DFT results

According to r²SCAN+U, orthorhombic NaV₃(PO₄)₃ in Ima2 has a bulk modulus of 103 GPa.

At the GGA-PBEsol level, MgAl2Se4 in I-42m shows an energy relative to the I-4 order of 16.68 meV/atom.

At the r²SCAN+rVV10 with HSE06 band edges level, the monolayer Bi₂Te₃/Cr(110) interface (remark: the sheet didn't stay whole; this method failed a lab check: a barrier's change between two contacts, against spectra) shows a hole barrier of 1.34 eV.

At the r²SCAN level, orthorhombic SrAg₂HfF₈ in Pmmm shows a nearest neighbours (Hf–F) of 2.05 Å, a nearest neighbours (Sr–F) of 2.40 Å and a nearest neighbours (Ag–F) of 2.41 Å.

At the HSE level, monoclinic Rb₂NaInI₄ in P2/m (biaxial ε_∥ = +1.5%, (100) plane) shows a theoretical smallest direct gap of 3.607 eV.

According to GGA-PBEsol, tetragonal Mo₂IrNi in P4/mmm has a bulk modulus of 301 GPa.

According to r²SCAN, tetragonal Pd₉GaSn₂ in P4/mmm has a volume of 15.6 Å³ per atom.

According to r²SCAN+rVV10, cubic PdSb₃ in Im3̄ has a bulk modulus of 80 GPa.

According to r²SCAN+rVV10 shifted to the HSE06 gap, Rb2Sc2TiS6 in C2/m has a refractive index at long wavelengths of 2.43, an electronic permittivity of 5.93, a refractive index at 589 nm of 2.79, a birefringence at long wavelengths of 0.279, a birefringence at 589 nm of 0.557 and an onset of direct absorption at 1 per μm of 2.33 eV.

According to r²SCAN, ThSi2-type BaGe₂ in I4₁/amd has an absorption of a small sphere in water (400 to 700 nm) of 18 μm²/μm³ and an absorption of a small sphere in water (700 to 1350 nm) of 7.2 μm²/μm³.

According to GGA-PBEsol, wurtzite-derived Mg₂PN₃ (+2% biaxial strain in (100), no Poisson relaxation) has a static dielectric constant of 10.2.

According to r²SCAN, CsSrInBr6 in P312 has a formation energy of -1.84 eV per atom.

Measurements on MgF2 (P42/mnm) find a shear modulus of 54.6 GPa (rutile, single crystal, 293 K, Hill average from single-crystal constants, ultrasonic pulse), a Young's modulus of 139 GPa, a Poisson's ratio of 0.269, a C11 of 140.2 GPa (sellaite, single crystal), a C12 of 90 GPa (298 K, ultrasonic pulse superposition) and a C13 of 62 GPa (single crystal). According to vdW-DF-cx, rutile MgF₂ has an isotropic shear modulus of 50.3 GPa, an isotropic Young's modulus of 128 GPa, an isotropic Poisson's ratio of 0.270, an elastic constant C11 of 127 GPa, an elastic constant C12 of 82.7 GPa and an elastic constant C13 of 56.9 GPa.

According to r²SCAN+rVV10, Y7FeI12 in R-3 has a formation energy of -1.36 eV per atom.

According to derived from ABINIT (r²SCAN) and from the RPA on formation and cohesion (on r²SCAN's orbitals), V₂AlC MAX phase in P6₃/mmc has an excess of the RPA's formation energy over the functional's of 0.034 eV per atom.

At the r²SCAN level, BaIn4 in I4/mmm shows a states at the Fermi level of 0.19 per eV per atom.

At the r²SCAN level, a rhombohedral Sr₃MgIrO₆(101̄1) slab in R3̄c (outermost layer Sr, subsurface O and, on the other side, outermost layer O, subsurface SrMg) shows a mean surface energy of 1.26 J/m² and a mean tensile surface stress averaged over directions of 0.5 N/m.

At the r²SCAN+rVV10 shifted to the HSE06 gap level, SnSb4Te7 in P-3m1 shows a theoretical onset above band gap of 0.14 eV, an onset of direct absorption at 10 per μm of 0.90 eV, a direct absorption at 589 nm of 120 per μm and an efficiency of an ideal solar cell 0.5 μm thick by direct absorption of 10.0 %.

According to r²SCAN, tetragonal Na₂ScGaS₄ in I4̄ (remark: without LO-TO splitting) has a highest zone-center phonon frequency of 362 cm⁻¹.

At the r²SCAN+U level, tetragonal CaMg₆VO₈ in P4/mmm (temperature: 600 K) shows a lattice thermal conductivity within one 100 nm grain (a) of 6.1 W/(m K), a lattice thermal conductivity within one 100 nm grain (b) of 6.1 W/(m K) and a lattice thermal conductivity within one 100 nm grain (c) of 5.2 W/(m K).

At the HSE level, an orthorhombic K₃NbS₄(001) slab in Pnma (outermost layer S, subsurface 2 K, from the bulk band edges) shows a surface ionization energy of 5.13 eV.

At the r²SCAN + spin-orbit coupling level, valence-band holes in monoclinic BiGaRh₂S₆ in P2₁/m (remark: The undoped crystal's own electrons and holes change the coefficient by 10 μV/K or more up to 10¹⁸ per cm³ at 600 K and up to 10¹⁹ at 900 K, and the second set's often at heavier doping and lower temperature too. Those values hang on the gap, and on giving electrons and holes the same relaxation time. r2SCAN usually makes a gap too narrow. HSE06 gives these bands a gap of 1.55 eV) shows a highest power factor over relaxation time (300 K) of 5.2 ×10¹⁰ W/(m K² s), a highest power factor over relaxation time (600 K) of 9.5 ×10¹⁰ W/(m K² s) and a highest power factor over relaxation time (900 K) of 14 ×10¹⁰ W/(m K² s).

According to r²SCAN + spin-orbit coupling, Na3AcSb2Se6 in C2/m has a valence spin splitting of 0.00 meV, a valence spin splitting coefficient α of 0.00 eV Å, a conduction spin splitting of 0.00 meV and a conduction spin splitting coefficient α of 0.00 eV Å.

At the r²SCAN level, cubic NaBa₄Re₃O₁₂ in Im3̄m shows a field gradient's asymmetry (Re) of 0.00, a quadrupole coupling size (Re) of 1332 MHz and a highest NQR line (Re) of 400 MHz.